Simulation summary

## Cd₂HgS₃ (space group #156)
Stillinger-Weber (force field) results
volume: 25 Å³ per atom

## BaIBr (space group #156)
rev-vdW-DF2 results
volume: 45 Å³ per atom

## Hg₂Ge₂O₅ (space group #5)
r²SCAN results
volume: 17 Å³ per atom

## TeO₂ (space group #43)
PBE0 results
volume: 16 Å³ per atom
experimental value: TeO2 (P41212): volume 14.66 Å³/atom (diffraction)